First-principles data

ZnPbP8 (P4/nmm, #129) by HSE06 → computed band gap 0.58 eV
Y2SnN (R-3m, #166) by r2SCAN → computed band gap 0.00 eV
CdTlF6 (P-1) by BEEF-vdW → computed band gap 0.00 eV
C10H4ClMnO4S (P-1) by HSE06 → computed band gap 3.18 eV
RbMgBi (P4/nmm) by CAM-B3LYP → computed band gap 3.23 eV
VNi6In (P4/mmm, #123) by PBEsol → computed band gap 0.00 eV
ordered HgSe0.75Te0.25 (R3m, #160), -2% equibiaxial strain in (0001) by PBEsol → computed band gap 0.00 eV
Ba2MnNbO6 (Fm-3m, #225), alternating spin-up and spin-down (111) planes by r2SCAN+rVV10 → computed band gap 0.00 eV
ZnCN2 (zinc carbodiimide) (R-3m, #166) by PBEsol → computed band gap 1.99 eV; vs observed: ZnCN2 (I-42d): band gap 4.32 eV (indirect gap)
MnTa2Te6 (C2/m, #12) by HSE06 → computed band gap 0.00 eV
rutile cobaltous fluoride by GW (G₀W₀@r2SCAN) → computed band gap 5.45 eV
GdCrPoO6 (P-31c) by HSE06 → computed band gap 1.94 eV
K3Ce2TmS6 (C2/m) by HSE06 (remark: 4f levels left out) → computed band gap 3.01 eV
GeIBr2 (C2/m, #12), pressurized to 6 GPa by MS1 → computed band gap 2.13 eV
Al5Ga3P6Sb2 (Cm, #8), at the lattice parameters of Al5Ga3As6Sb2 by HSE06 → computed band gap 0.95 eV
InSb5Te9 (P3m1, #156) by LDA → computed band gap 0.00 eV